composition	volume of the unit cell (measured) [Å³]
KCoH3C3O6 (P6322, Z = 2, 180 K, diffraction)	358
C22H16N2O (P1, 41 atoms per cell, 293 K, diffraction)	408
Zn (hcp, P63/mmc, 2 atoms per cell)	30
PrV2Al20 (CeCr2Al20 type, Fd-3m, 184 atoms per cell)	3100
C2H8PO4N4F (Cc, 80 atoms per cell, 120 K, diffraction)	752
Pa (I4/mmm, 2 atoms per cell, polycrystal, 303 K, Debye-Scherrer X-ray diffraction)	50
Ge (simple tetragonal st12 (Ge-III), P43212, 12 atoms per cell, X-ray diffraction)	245
InGaZn2O5 ((1,2)-type, P63/mmc, 18 atoms per cell)	211
HgSm (CsCl type, Pm-3m, 2 atoms per cell, 298 K)	52
V3Ga (A15, Pm-3n, 8 atoms per cell)	112
KGe (cP64, P-43n, Z = 32)	2090
MoS2 (P63/mmc, 6 atoms per cell)	106
Y2Ru3Si5 (Sc2Fe3Si5 type, P4/mnc, Z = 4)	641
La2Mn3Cu9P7 (P-6, Z = 1, single crystal, 173 K, single-crystal X-ray diffraction)	314
ScN (Fm-3m, Z = 4, diffraction)	91